Calculated properties

Formula; Symmetry; Method; Coefficient of thermal expansion (CTE) in the a direction at 300 K [ppm/°C]; Axial thermal expansivity (1/b)(db/dT) at 300 K [ppm/°C]; c-axis CTE at 300 K [ppm/°C]; observed
hexagonal P1 Pt1 Y1; P-6m2; r²SCAN; 7.7; 7.7; 12.0; -
trigonal Ag1 P2 S6 Sc1; P-31c; r2SCAN+rVV10; 13.3; 13.3; 23.0; -
ZrAl8C7; R-3m; r²SCAN; 4.9; 4.9; 7.9; -
α-quartz SiO2; -; r²SCAN; 9.2; 9.2; 5.8; linear thermal expansion coefficient = 13.7 10⁻⁶/K (α-quartz, single crystal, in the basal plane, 283 K), linear thermal expansion coefficient = 7.5 10⁻⁶/K (along c, 298.15 K, fit to critically evaluated published measurements)
orthorhombic Ba1 O5 Y2 Zn1; Pnma; r²SCAN; 12.9; 11.1; 9.3; -